DFT results

At the DFT (r2SCAN) level, Ca4LaMg5 (#123) shows a plasma frequency of 3.75 eV, a rms Fermi velocity of 4.64 ×10⁵ m/s, a resistivity times mean free path of 17.4 ×10⁻¹⁶ Ω m², a lowest plasma frequency of 3.22 eV, a highest plasma frequency of 3.99 eV and a resistivity times mean free path along best axis of 15.6 ×10⁻¹⁶ Ω m².

Experiment gives BiPO4 (P21/m) a volume of 13.44 Å³/atom (diffraction). According to DFT (r2SCAN), monazite-type bismuth phosphate has a volume of 12.4 Å³ per atom.